TlSr2YBr8 (space group P2/m, #10) by r2SCAN+rVV10 -> hole eff. mass (b direction) 0.69 mₑ, m_h* at 3° from [10−1] 0.70 mₑ, m_h* at 6° from [101] 6.7 mₑ
Ti2InSi (space group P4/mmm, #123) by PET-OMat-S (machine-learned potential) (remark: without LO-TO splitting) -> highest Γ-point phonon frequency 355 cm^-1
ScPdGa (space group Pnma, #62) by r2SCAN -> magnetization M 0.00 Bohr magnetons per atom
LaSiTe3 (space group R-3, #148) by r2SCAN+rVV10 -> bulk elastic modulus 21 GPa
Sr2LaCoMnO7 (space group Cm, #8) by r2SCAN+U -> ⟨q_Bader⟩(Sr) 1.61 e, ⟨q_Bader⟩(La) 2.11 e, ⟨q_Bader⟩(Co) 1.57 e, ⟨q_Bader⟩(Mn) 1.96 e, ⟨q_Bader⟩(O) -1.26 e
WAlO4 (space group Cmmm, #65), uniaxial strain ∥ [001]: -1.5% by HSE06 -> mean atomic volume 9.8 A^3/atom; vs experiment: unstrained WAlO4 (C2/m): volume = 9.78 Å³/atom (diffraction)
B3 BeTe, I substitutional on Te, at the chemical potential limit most favorable to the defect by r2SCAN with HSE06 band edges (remark: further charges may be stable) -> formation energy at the VBM for charge state +1 0.02 eV
C20H20F6O4PS12 (space group P-1, #2), under 1.5 GPa by r2SCAN+D3(BJ) -> D(E) averaged from about 0.4 eV below to about 0.4 eV above E_F 0.062 states/eV per atom
CrB-type ScSi (space group Cmcm) by r2SCAN -> mean atomic volume 18.1 A^3/atom
Cmcm CrB(021) on R-3c CaCO3(10-14) by r2SCAN+rVV10 (remark: this method failed a lab check: work of separation) -> work of separation per unit area 0.72 J/m²
GeSiO4 (space group P3121), holes by r2SCAN + spin-orbit coupling (remark: The holes are so heavy that they may hop rather than move in bands, which the calculation assumes) -> S (300 K, doping 1e+18 cm⁻³) 790 uV/K, S (300 K, doping 1e+19 cm⁻³) 591 uV/K, S (300 K, doping 1e+20 cm⁻³) 393 uV/K, S (300 K, doping 1e+21 cm⁻³) 195 uV/K
Ru2MnGa (space group P4/mmm, #123) by r2SCAN -> enthalpy of formation -0.28 eV per atom
Mn2N (space group P6_3/mmc, #194) by HSE12s (remark: without LO-TO splitting) -> highest Γ-point phonon frequency 657 cm^-1
Al5N2PAs2 (space group R3m), at 8 GPa by PBEsol (remark: without LO-TO splitting) -> highest Γ-point phonon frequency 721 cm^-1
SiGe (space group P-4m2, #115) by HSE06 -> calculated direct gap E_g,dir 1.168 eV, median energy of optical excitations 4.606 eV
TlGdSe2 (space group R-3m, #166) by r2SCAN+rVV10 and PBEsol -> wavenumber of the most intense infrared band 127 cm^-1, I_IR of the strongest band 662 km/mol, summed IR intensity ΣI_IR 990 km/mol, maximum polar-mode LO frequency ω_LO 191 cm^-1
AsTe (space group I4/mmm) by r2SCAN+rVV10 -> plasma frequency 7.84 eV, rms band velocity at the Fermi level 14.4 ×10⁵ m/s, figure of merit ρ_0λ 11.7 ×10⁻¹⁶ Ω m², lowest plasma frequency ω_p 7.53 eV, maximum plasma energy ħω_p 7.99 eV, resistivity–mean free path product along the best axis 11.4 ×10⁻¹⁶ Ω m²
GaVO4 (space group Cmcm, #63), Si substitutional on Ga by r2SCAN with HSE06 band edges (remark: further charges may be stable) -> emission FWHM at 300 K for hole capture in charge state 0 0.59 eV
1T-NbSe2 by vdW-DF-C09 (remark: without LO-TO splitting) -> highest Γ-point phonon frequency 304 cm^-1
NaPuBe2H8 (space group P-3, #147) by r2SCAN -> electronic density of states at the Fermi level N(E_F) 0.031 per eV per atom
AgCuZrTe3 (space group C2/m), holes by r2SCAN + spin-orbit coupling (remark: The undoped crystal's own electrons and holes change the coefficient by 10 μV/K or more up to 10¹⁸ per cm³ at 300 K, up to 10¹⁹ at 600 K and up to 10²⁰ at 900 K, and the second set's often at heavier doping and lower temperature too. Those values hang on the gap, and on giving electrons and holes the same relaxation time. r2SCAN usually makes a gap too narrow. HSE06 gives these bands a gap of 0.54 eV) -> S (600 K, doping 1e+18 cm⁻³) 61 uV/K, S (600 K, doping 1e+19 cm⁻³) 204 uV/K, S (600 K, doping 1e+20 cm⁻³) 159 uV/K, S (600 K, doping 1e+21 cm⁻³) 67 uV/K
RhO(OH) (space group Pmn2_1, #31), evaluated at temperature T = 300 K by r2SCAN -> a-axis phonon thermal conductivity κ_ph 150 W/(m·K), b-axis lattice thermal conductivity 91 W/(m·K), LTC along the c-axis 78 W/(m·K)
CuMnV4O12 (space group C2, #5) by r2SCAN+U -> Curie temperature T_C 26 K, MFA critical temperature T_c 40 K, Curie–Weiss temperature 6.6 K, spin-wave bandwidth 15 meV, spin stiffness D 35 meV Å², micromagnetic exchange constant 0.23 pJ/m
LuBiO4 (space group C2/c, #15) by r2SCAN + spin-orbit coupling (remark: The undoped crystal's own electrons and holes change the coefficient by 10 μV/K or more up to 10¹⁹ per cm³ at 900 K, and the second set's often at heavier doping and lower temperature too. Those values, of which some even have their sign reversed, hang on the gap, and on giving electrons and holes the same relaxation time. r2SCAN usually makes a gap too narrow. HSE06 gives these bands a gap of 2.07 eV) -> thermopower S (undoped, T = 600 K) -735 uV/K, thermopower S (undoped, T = 900 K) -500 uV/K